formula	symmetry	case	experiment	functional	remark	result
TaN	P63/mmc	-	-	r²SCAN	doubtful	average vF 4.948 10⁵ m/s
Mg2Al2Se4S	P-3m1	-	-	HSE	-	theoretical bandgap 2.32 eV
ordered Sn₀.₁₂₅Si₀.₃₇₅Ge₀.₅	#115	-0.8% strain applied along the [001] axis	-	GFN1-xTB (tight binding)	-	theoretical direct band gap 0.353 eV
4H-SiC, doped with 10^18.7 cm⁻³ Al, grown at 1600 °C with anion share 1 and 10^0 bar of hydrogen	-	-	-	VASP (PBEsol with hybrid band edges)	hydrogen from H2 or its compound with the anion, whichever gives it the lower chemical potential; in holes, at the solubility limit	log10 of the doping limit per cubic centimeter 17.01
Sb3AsO6	P21	-	-	HSE	-	theoretical Eg (direct) 4.26 eV
Fr₂TeAt₆	#186	-	-	r2SCAN+rVV10	-	theoretical bandgap 1.11 eV
Hg₃UO₆	#148	-	-	r2SCAN+rVV10	-	mean atomic volume 15.7 Å^3/atom
BaLuHgF7	I4mm	-	-	r²SCAN	-	magnetization M 0.00 μB/atom
ordered CuI₀.₂₅Cl₀.₇₅	#215	-	-	GGA-PBEsol	doubtful	mean high-frequency relative permittivity 6.295; n∞ (orientational average) 2.509
TbCoGe₃(131) surface	#65	-	-	PET-MAD, on a structure that it relaxed and DFT didn't	-	MLIP adsorption energy E_ads of C at the MLIP-relaxed geometry 2.74 eV; MLIP adsorption energy of CH₃ (MLIP-relaxed structure) -0.17 eV; difference in adsorption energies (C minus CH₃) from geometry optimisation with a machine-learned force field 2.91 eV
Al₃P₂As(100) surface	#31	7.9 Å thick film	-	PET-OMAD-S (machine-learned potential)	-	specific surface energy 0.92 J m-2
LiOH	#142	-	LiOH (P4/nmm): highest zone-centre phonon = 3678 cm⁻¹ (powder, infrared absorption)	PBEsol, harmonic	-	PBEsol frequency of the lowest zone-center optical mode (imaginary given as negative) 138 cm⁻¹; PBEsol maximum zone-center phonon frequency without the nonanalytic term 3544 cm⁻¹; minimum phonon wavenumber over wave vectors that double the unit cell (DFT-PBEsol, negative when imaginary) 103 cm⁻¹; PBEsol frequency of the most unstable phonon mode (negative, or 0 if no mode is unstable) 0 cm⁻¹; PBEsol highest phonon frequency ω_max 3544 cm⁻¹; PBEsol mean phonon frequency ⟨ω⟩ 787 cm⁻¹